Computed values

## Mg₅PdCu₄ intermetallic (P4/mmm)
r2SCAN results
average Mg Bader charge: 1.56 e
average Pd Bader charge: -1.73 e
average Cu Bader charge: -1.52 e

## C₉H₁₄CdKN₃O₁₀ (P1̄)
r2SCAN+rVV10 results
11 component of the elastic stiffness tensor in Voigt notation: 32.6 GPa
12 component of the elastic stiffness tensor in Voigt notation: 24.8 GPa
13 component of the elastic stiffness tensor in Voigt notation: 23.5 GPa
22 component of the elastic stiffness tensor in Voigt notation: 49.0 GPa
23 component of the elastic stiffness tensor in Voigt notation: 35.5 GPa
33 component of the elastic stiffness tensor in Voigt notation: 66.3 GPa

## cubic perovskite SrMnO₃
r2SCAN+U shifted to the HSE06 gap results
α_direct at λ = 589 nm: 0.049 per μm
photovoltaic efficiency limit of a 0.5 μm film from direct optical transitions: 12.8 %

## praseodymium nickel antimonide (PrNi₃Sb₂) (C2/m)
r2SCAN results
remark: 4f moments left out; the magnetic order is undecided
total magnetic moment per atom: 0.03 Bohr magnetons per atom

## silver scandium sulfide (AgScS₂) (P3̄m1)
r2SCAN results
remark: without LO-TO splitting
maximum zone-center phonon frequency (no LO-TO splitting): 321 1/cm

## Al₃PAs₂ (P6₃mc)
LAK results
electron band mass: 0.35 m₀

## amorphous Te-As-Ge-S (26 at.% As, 21 at.% Ge and 5 at.% S, balance Te)
r2SCAN with HSE06's shift results
remark: a learned potential made the glass
real part of the refractive index at 1550 nm: 4.026

## MnSiO₃ clinopyroxene, (100) surface plane, terminated by half a plane of Mn over 2 O, from the bulk band edges
r2SCAN+U results
surface electron affinity χ: 0.68 eV

## bismuth chromium hafnium oxide (BiCrHfO₆) (P4₂nm)
r2SCAN + SOC results
magneto-crystalline anisotropy energy density K_MCA: -0.14 MJ/m³
magnetic anisotropy ΔE: -0.095 meV per magnetic atom

## strontium zinc nitride (Sr₂ZnN₂) (I4/mmm), Li substitutional on Sr
r2SCAN with HSE06 band edges results
E(0/1-) - E_VBM: 0.06 eV
E_CBM - E(0/1-): 1.61 eV

## CuS₂F (C222₁), conduction-band electrons
r2SCAN + SOC results
remark: The undoped crystal's own electrons and holes change the coefficient by 10 μV/K or more up to 10²¹ per cm³ at 300 K, up to 10²¹ at 600 K and up to 10²¹ at 900 K, and the second set's often at heavier doping and lower temperature too. Those values hang on the overlap, and on giving electrons and holes the same relaxation time. r2SCAN can close a real gap. HSE06 gives these bands no gap
Seebeck coefficient α for a doping density of 1e+18/cm³ at 600 K: -8 uV/K
Seebeck coefficient α for a doping density of 1e+19/cm³ at 600 K: -8 uV/K
Seebeck coefficient α for a doping density of 1e+20/cm³ at 600 K: -9 uV/K
Seebeck coefficient α for a doping density of 1e+21/cm³ at 600 K: -12 uV/K

## TlPdNpTe3 (P21/m)
r2SCAN+rVV10 results
Te 5p partial density of states at the Fermi level per eV per Te atom: 0.37

## tungsten carbide (W₂C) (Pbcn)
r2SCAN results
G: 176 GPa
E: 454 GPa
Poisson coefficient: 0.29
density ρ: 16.9 g/cm3
bulk modulus B: 352 GPa
universal anisotropy index A^U: 0.19
measured: W2C (P-31m): Poisson's ratio = 0.286 (polycrystal); W2C (phase not stated): density = 17.2 g/cm³ (298 K); W2C (β): Young's modulus = 420 GPa

## Na3Tl(NO3)4 (R32)
HSE06 results
calculated band gap E_g: 4.83 eV

## hafnium tin oxide (HfSnO₄) (Pmmm)
HSE06+BSE results
n_BSE(589 nm): 2.064

## potassium sodium tin arsenide (K₂NaSnAs₂) (Ibam)
r2SCAN+rVV10 results
Im ε_inter at ħω = 3 eV: 5.4
Im ε_inter at ħω = 5 eV: 8.1

## TiNi₃ intermetallic (Fm3̄m)
r2SCAN results
remark: doubtful: two programs disagree under PBEsol
index of refraction n for 589 nm light: 3.787
optical constant k at λ = 589 nm: 3.099
optical constant k at λ = 193 nm: 1.842

## silver magnesium chloride (Ag₃MgCl₈) (C2/m)
r2SCAN+rVV10 results
principal component of the electric field gradient at the magnesium site: 1.29 ×10²¹ V/m²
η_Q(Mg): 0.30
magnitude of the Mg quadrupole coupling constant: 6.22 MHz
highest Mg NQR frequency: 1.83 MHz

## MnCo2Ni (I-4m2)
RPA@PBEsol results
remark: doubtful: it includes the strain energy of another functional's geometry
formation enthalpy: 0.11 eV/atom

## lithium neodymium germanide (LiNdGe) (P6̄2m)
r2SCAN + SOC results
remark: The undoped crystal's own electrons and holes change the coefficient by 10 μV/K or more up to 10²⁰ per cm³ at 300 K, up to 10²⁰ at 600 K and up to 10²¹ at 900 K, and the second set's often at heavier doping and lower temperature too. Those values, of which some even have their sign reversed, hang on the overlap, and on giving electrons and holes the same relaxation time. r2SCAN can close a real gap. In the DFT code and without spin-orbit coupling, HSE06 gives these bands no gap
intrinsic conductivity normalised by the relaxation time τ at 300 K: 5.2 ×10¹⁸ per Ω m s
intrinsic conductivity normalised by the relaxation time τ at 600 K: 11 ×10¹⁸ per Ω m s
intrinsic conductivity normalised by the relaxation time τ at 900 K: 16 ×10¹⁸ per Ω m s

## FeIr₇ intermetallic (Fm3̄m), at 20 GPa
PBEsol+DMFT results
remark: not the ground state
maximum long-time d-shell magnetic moment in the paramagnetic phase: 1.005 μ_B
largest instantaneous d-shell magnetic moment: 2.094 μ_B
quasiparticle mass enhancement 1/Z: 1.294

## TaW₂Ru intermetallic (Pm)
LDA (VWN) results
N(E) within ~0.2 eV of E_F: 0.884 states/eV per atom
average Fermi velocity: 4.001 10⁵ m/s

## spinel ZnGa2O4 (Fd-3m), N on O's site, in the growth that favours it most
r2SCAN with HSE06 band edges results
E_form at the VBM (q = +3): -0.08 eV
E_form at the VBM (q = +2): 0.52 eV
E_form at the VBM (q = 0): 2.77 eV
E_form at the VBM (q = -1): 4.85 eV

## ordered SnSe₀.₈Te₀.₂ (I4/mmm)
TASK results
589 nm reflectivity: 55.25 %
index of refraction n for 589 nm light: 4.976
optical constant k at λ = 589 nm: 2.961
index of refraction n for 193 nm light: 0.729
optical constant k at λ = 193 nm: 1.643